DFT results

According to r2SCAN, NiAs-type AlP in P63/mmc (at 2 GPa) (remark: without LO-TO splitting) has a top optical phonon of 467 cm-1.
At the PBEsol level, Sc2SrSnO6 in R3 (remark: without LO-TO splitting) shows a top optical phonon of 668 cm-1.
Measurements on unstrained LaTaO4 (P21/c) find a highest zone-centre phonon of 832 cm⁻¹ (polycrystal, 97.5% dense, infrared reflectivity fit). According to PET-MAD-S 1.6 (machine-learned potential), orthorhombic lanthanum tantalate (+3% (100) biaxial strain) (remark: without LO-TO splitting) has a top optical phonon of 782 cm-1.
At the PBEsol level, CuPd2In3 in P4/mmm (remark: without LO-TO splitting) shows a top optical phonon of 162 cm-1.